First-principles data

hexagonal lanthanum sesquioxide (P-3m1), aluminum–nitrogen defect pair (Al_{La}–N_{O}); PBE0 (remark: Al_La–N_O(+5) may not be converged; the host may rearrange around N_O(+5); N_O(+5) may not be converged); binding energy (positive if they attract) (Al_La(0) + N_O(+5) → Al_La–N_O(+5)): 1.80 eV
Pmn21 Cu2CdSiSe4(010) on I4/mmm Ca4P2O(101); r2SCAN+rVV10; work of separation: 0.993 J/m²; shortest distance across: 2.13 Å; interface dipole: 1.82 eV
PbSnSSe (R3m), at p = 4.5 GPa; TASK; calculated band gap: 0.29 eV
TiFeCo6 (P4/mmm); r²SCAN; interband ε2 (3 eV): 18; interband ε2 (5 eV): 5.7
CePuO5 (C2/c); r2SCAN+U; energy above hull: 183 meV/atom; density: 6.88 g/cm³
Zr2NbAl2 (P4/mbm); r²SCAN; plasma frequency: 2.49 eV; rms Fermi velocity: 2.40 ×10⁵ m/s; resistivity times mean free path: 20.4 ×10⁻¹⁶ Ω m²; lowest plasma frequency: 2.37 eV; highest plasma frequency: 2.72 eV; resistivity times mean free path along best axis: 18.2 ×10⁻¹⁶ Ω m²
Cu2CdSiS4 (I-42m); r2SCAN shifted to the HSE06 gap; calculated onset above band gap: 0.09 eV; onset of direct absorption at 10 per μm: 3.58 eV; direct absorption at 589 nm: 0.00 per μm; efficiency of an ideal solar cell 0.5 μm thick by direct absorption: 13.8 %
C3HAg2N3O3 (C2/c); r2SCAN+rVV10; bulk modulus: 55 GPa
Sr2Pt4Zn3Ga (C222), gold incorporated on the zinc sublattice (Au_{Zn}) (4-fold site), substitution level 1/9; r2SCAN+SOC (remark: doubtful: it includes the strain energy of another functional's geometry); substitution energy: 0.68 eV
ScHf5N6 (C2/m); r²SCAN; daylight through a 10 nm film: 69 %; width of hyperbolic range: 0.00 eV; mean interband ε2 from 800 to 2500 nm: 11
NbSe2 (niobium(IV) selenide) (I4_1/a); LDA; calculated band gap: 0.00 eV [lab value: NbSe2 (P63/mmc): band gap = 0 eV (a metal, no gap)]
SrPd2P2 (I4/mmm); r²SCAN; wavelength (dip in reflectance): 690 nm; reflectance (dip in reflectance): 39 %
Yb2Co3NiSi4 (C222); GGA-PBEsol (remark: doubtful); density of states within about 0.2 eV of the Fermi level: 1.178 states/eV per atom
Ta4SiSb2 (I4/mcm); r²SCAN; electrons per atom (filled shells, Sb 5p): 3.5; band centre from the Fermi level (filled shells, Sb 5p): -4.02 eV
Sc6CoAs2 (P-62m); r²SCAN; electrons per atom (filled shells, As 4p): 4.1; band centre from the Fermi level (filled shells, As 4p): -3.62 eV
a-O66.67Ti33.33, chromium incorporated on the titanium site (Cr_{Ti}); HSE (remark: this method missed its lab check; a learned potential made the glass); standard deviation over sites of the vertical level above valence band (charge +1 to +2): 0.15 eV; standard deviation over sites of the vertical level above valence band (charge +1 to 0): 0.32 eV; standard deviation over sites of the vertical level above valence band (charge 0 to +1): 0.17 eV; standard deviation over sites of the vertical level above valence band (charge 0 to -1): 0.43 eV; standard deviation over sites of the vertical level above valence band (charge -1 to 0): 0.21 eV